Computed values

Task: estimate the r²SCAN+rVV10 result for Ca₅Ag₂Bi₅ (C2/m, monoclinic).
Answer: reflectivity (450 nm) 51 %, reflectivity (550 nm) 48 %, reflectivity (633 nm) 49 % and reflectivity (650 nm) 48 %

Q: What does strained cells' stresses (r²SCAN) give for CuIn₃P₂S₂ (Fmm2, orthorhombic) (temperature: 600, bands: hse06, carriers: electrons, doping: 19)?
A: The longitudinal modulus M passed to AMSET is 108 GPa.

Task: estimate the r²SCAN result for TiTa2Si2N6 (R-3m).
Answer: magnetization M 0.00 μB per atom

Task: estimate the PET-OMAD-S+D3(BJ) (machine-learned potential) result for carbon dioxide-III (Cmce, orthorhombic) (under uniaxial strain of +2.4% in the [100] direction).
Answer: atomic volume 15.1 Å³/atom
Experiment gives unstrained CO2 (Pa-3) a volume of 14.82 Å³/atom (150 K, diffraction).

Task: estimate the r²SCAN+U result for CrTiO₄ (P2/c, monoclinic).
Answer: B/G 2.25, speed of longitudinal sound waves 9.11 km/s, S-wave velocity VS 4.82 km/s, mean sound velocity vm 5.38 km/s, TD 748 K and minimum lattice thermal conductivity 2.3 W/mK

Task: estimate the r²SCAN result for PaTa₂ (I4/mmm, tetragonal).
Answer: atomic volume 20.1 Å³/atom

Q: What does r²SCAN give for zirconium tungstate (P3̄m1, trigonal)?
A: The atomic volume is 16.8 Å³/atom.
In the lab, ZrW2O8 (P213) shows a volume of 17.44 Å³/atom (diffraction).

Q: What does GGA-PBEsol give for CaMgLaAg (P4mm, tetragonal) (remark: doubtful)?
A: The average Fermi velocity is 3.355 10⁵ m/s.